First-principles data

- tetragonal Cr3NiRh12 (P4/mmm): r²SCAN hull distance 7 meV per atom, cohesive energy Ec 5.13 eV per atom, D(EF) 0.93 per eV per atom, bare Sommerfeld coefficient 35.2 mJ/(mol K²), crystallographic density Dx 11.19 g/cm^3
- NiAs-type PtSb (P63/mmc): r²SCAN hull distance 12 meV per atom, cohesive energy Ec 4.54 eV per atom, D(EF) 0.45 per eV per atom, bare Sommerfeld coefficient 2.10 mJ/(mol K²), crystallographic density Dx 12.59 g/cm^3, DFT+SOC formation energy -0.392 eV per atom; vs observed: formation enthalpy -105 kJ/mol (298.15 K, direct synthesis calorimetry)
- La7Ru2Ag2 (Cmmm): r²SCAN hull distance 101 meV per atom, cohesive energy Ec 4.36 eV per atom, D(EF) 0.97 per eV per atom, bare Sommerfeld coefficient 25.1 mJ/(mol K²), crystallographic density Dx 6.80 g/cm^3
- tetragonal Sn2TiV5 (P-4m2): r²SCAN hull distance 67 meV per atom, cohesive energy Ec 4.49 eV per atom, D(EF) 0.53 per eV per atom, bare Sommerfeld coefficient 10.08 mJ/(mol K²), crystallographic density Dx 6.90 g/cm^3, DFT+SOC formation energy -0.167 eV per atom
- cubic HoPt3 (Pm-3m): r²SCAN (remark: 4f levels left out) hull distance 0.0 meV per atom, D(EF) 0.72 per eV per atom, bare Sommerfeld coefficient 6.76 mJ/(mol K²), crystallographic density Dx 18.39 g/cm^3, DFT+SOC formation energy -1.100 eV per atom
- monoclinic FeY2 (C2/m): r²SCAN hull distance 98 meV per atom, cohesive energy Ec 4.21 eV per atom, D(EF) 0.73 per eV per atom, bare Sommerfeld coefficient 5.13 mJ/(mol K²), crystallographic density Dx 4.99 g/cm^3
- triclinic Bi2MnO8Pd3 (P-1): r²SCAN+U hull distance 0.0 meV per atom, D(EF) 0.26 per eV per atom, bare Sommerfeld coefficient 8.5 mJ/(mol K²), crystallographic density Dx 8.65 g/cm^3, DFT+SOC formation energy -1.135 eV per atom
- monoclinic Nb3O8V (Cm): r²SCAN+U hull distance 54 meV per atom, D(EF) 0.17 per eV per atom, bare Sommerfeld coefficient 4.8 mJ/(mol K²), crystallographic density Dx 4.76 g/cm^3
- Ta3Cr3C (Fd-3m): r²SCAN hull distance 92 meV per atom, cohesive energy Ec 6.20 eV per atom, D(EF) 0.14 per eV per atom, bare Sommerfeld coefficient 2.31 mJ/(mol K²), crystallographic density Dx 12.57 g/cm^3, DFT+SOC formation energy -0.214 eV per atom
- tetragonal BaInMg2 (P4/nmm): r²SCAN hull distance 94 meV per atom, cohesive energy Ec 2.20 eV per atom, D(EF) 0.56 per eV per atom, bare Sommerfeld coefficient 5.24 mJ/(mol K²), crystallographic density Dx 3.79 g/cm^3
- rhombohedral Co2PtSc4 (R-3m): r²SCAN hull distance 133 meV per atom, cohesive energy Ec 4.95 eV per atom, D(EF) 0.57 per eV per atom, bare Sommerfeld coefficient 9.31 mJ/(mol K²), crystallographic density Dx 6.56 g/cm^3, DFT+SOC formation energy -0.482 eV per atom
- rhombohedral AuBaPt2 (R-3m): r²SCAN hull distance 71 meV per atom, cohesive energy Ec 4.84 eV per atom, D(EF) 0.52 per eV per atom, bare Sommerfeld coefficient 4.92 mJ/(mol K²), crystallographic density Dx 11.82 g/cm^3, DFT+SOC formation energy -0.619 eV per atom
- Ta4InC2As (P-6m2): r²SCAN hull distance 69 meV per atom, cohesive energy Ec 7.09 eV per atom, D(EF) 0.39 per eV per atom, bare Sommerfeld coefficient 7.36 mJ/(mol K²), crystallographic density Dx 13.05 g/cm^3, DFT+SOC formation energy -0.552 eV per atom
- orthorhombic Ga2SnV9 (Pmmm): r²SCAN hull distance 46 meV per atom, cohesive energy Ec 4.44 eV per atom, D(EF) 0.87 per eV per atom, bare Sommerfeld coefficient 24.7 mJ/(mol K²), crystallographic density Dx 6.91 g/cm^3, DFT+SOC formation energy -0.188 eV per atom
- Pd3Ge (Pm-3m): r²SCAN hull distance 90 meV per atom, cohesive energy Ec 4.39 eV per atom, D(EF) 0.25 per eV per atom, bare Sommerfeld coefficient 2.32 mJ/(mol K²), crystallographic density Dx 11.01 g/cm^3
- MgZn2-type DyOs2: r²SCAN (remark: 4f levels left out) hull distance 0.0 meV per atom, D(EF) 1.00 per eV per atom, bare Sommerfeld coefficient 7.05 mJ/(mol K²), crystallographic density Dx 16.91 g/cm^3, DFT+SOC formation energy -0.412 eV per atom
- tetragonal Pt9ScY2 (P4/mmm): r²SCAN hull distance 5 meV per atom, cohesive energy Ec 6.35 eV per atom, D(EF) 0.74 per eV per atom, bare Sommerfeld coefficient 21.0 mJ/(mol K²), crystallographic density Dx 16.39 g/cm^3, DFT+SOC formation energy -1.031 eV per atom
- tetragonal Al2Au4Sr (I4/mmm): r²SCAN hull distance 67 meV per atom, cohesive energy Ec 3.79 eV per atom, D(EF) 0.31 per eV per atom, bare Sommerfeld coefficient 5.11 mJ/(mol K²), crystallographic density Dx 11.58 g/cm^3, DFT+SOC formation energy -0.569 eV per atom
- Ca4RhGe (C2/c): r²SCAN hull distance 48 meV per atom, cohesive energy Ec 3.44 eV per atom, D(EF) 0.48 per eV per atom, bare Sommerfeld coefficient 6.78 mJ/(mol K²), crystallographic density Dx 3.29 g/cm^3
- orthorhombic Al3Ir2NiTi2Zr (Amm2): r²SCAN hull distance 52 meV per atom, cohesive energy Ec 5.82 eV per atom, D(EF) 0.18 per eV per atom, bare Sommerfeld coefficient 3.87 mJ/(mol K²), crystallographic density Dx 8.51 g/cm^3, DFT+SOC formation energy -0.844 eV per atom
- hexagonal AsAuCa (P6_3/mmc): r²SCAN hull distance 0.0 meV per atom, cohesive energy Ec 3.78 eV per atom, D(EF) 0.03 per eV per atom, bare Sommerfeld coefficient 0.21 mJ/(mol K²), crystallographic density Dx 7.72 g/cm^3, DFT+SOC formation energy -1.001 eV per atom
- monoclinic AsGaSe2Y4 (P2/m): r²SCAN hull distance 33 meV per atom, cohesive energy Ec 5.09 eV per atom, D(EF) 0.20 per eV per atom, bare Sommerfeld coefficient 3.84 mJ/(mol K²), crystallographic density Dx 5.51 g/cm^3
- monoclinic SbSc4Te4 (C2/m): r²SCAN+rVV10 hull distance 6 meV per atom, cohesive energy Ec 4.67 eV per atom, D(EF) 0.30 per eV per atom, bare Sommerfeld coefficient 6.39 mJ/(mol K²), crystallographic density Dx 5.44 g/cm^3, DFT+SOC formation energy -1.371 eV per atom
- rhombohedral NiZn16Zr2 (R3m): r²SCAN hull distance 32 meV per atom, cohesive energy Ec 2.28 eV per atom, D(EF) 0.29 per eV per atom, bare Sommerfeld coefficient 13.1 mJ/(mol K²), crystallographic density Dx 7.78 g/cm^3